formula	symmetry	method	result	measured
RbKPbO$_{3}$	C2/c	r2SCAN meta-GGA	mass loss as O$_{2}$ in the first decomposition step 1.4 %	-
TaRu3H	Pm-3m	PBEsol with the coupling to phonons	Sommerfeld constant γ 15.41 mJ/(mol K²)	-
rock-salt lead selenide	Fm-3m	PET-MAD-S 1.6 (machine-learned potential)	average volume per atom 30 A^3/atom	volume = 28.67 Å³/atom (298 K, diffraction)
PuZrN$_{2}$	I4$_{1}$/amd	r2SCAN meta-GGA	magnetic moment 0.0 μ_B/atom	-